First-principles data

Compound, Symmetry, Case, Functional, Remark, Result, lab value
K2Te, Fm-3m, -, DFT (LDA), -, volume per atom 41 Å³ per atom, volume = 45.15 Å³/atom (diffraction)
Zn2MoO5, C2, at 6 GPa, DFT-HSE06, -, minimum optical phonon frequency ω_min at the Γ point (imaginary modes negative) 108.3 cm^-1, -
CuAgBr6, P-1, -, r2SCAN+rVV10, -, energy above the convex hull 64 meV/atom; cohesive energy E_c 2.23 eV/atom; crystallographic density D_x 4.49 g/cm^3, -
CaLu2O4, Pnma, -, DFT-HSE06, -, "computed smallest direct band-gap energy E_g,dir 5.35 eV; computed band-gap energy (incl. SOC) 5.32 eV", -
CrMn2Fe, P4/mmm, -, DFT-r2SCAN, -, mean Cr Bader volume 12.2 Å^3; mean Mn Bader volume 12.2 Å^3; mean Fe Bader volume 13.3 Å^3, -
melt-quenched amorphous Y0.79Al0.21O1.348N0.101, -, -, r2SCAN+rVV10, a learned potential made the glass, mass density ρ_m 4.82 g/cm^3, -
Al2MoTi3, P-3m1, uniaxial [0001] strain of +0.75%, DFT-HSE06, -, computed E_g 0.0 eV, -
SnRhF6, P-1, -, r2SCAN shifted to the HSE06 gap, -, direct absorption onset at α = 1 μm⁻¹ 3.07 eV; computed absorption edge offset above E_g 0.17 eV; 589 nm absorption coefficient due to k-conserving transitions 0.00 per μm; theoretical maximum power conversion efficiency of a 0.5 μm thick solar cell from direct absorption 3.5 %, -
Mg4IrAu2, R-3m, -, DFT-r2SCAN, -, σ_abs/V for a small spherical nanoparticle in water at λ = 400–700 nm 17 μm²/μm³; σ_abs/V for a small spherical nanoparticle in water at λ = 700–1350 nm 6.4 μm²/μm³, -
CoCrTi2, Fm-3m, -, DFT-r2SCAN, -, wavelength of the reflectance dip 420 nm; reflectivity at the dip wavelength 47 %, -
MoTa2O8, Cmm2, biaxially strained by +1.6% in the (100) plane, DFT-r2SCAN, -, volume per atom 14 Å³ per atom, -
SrMnSe2O8(10-14) slab, R-3, "outermost layer O, subsurface O and O", r2SCAN+U, -, local magnetic moment of the topmost Mn atoms 4.18 μB, -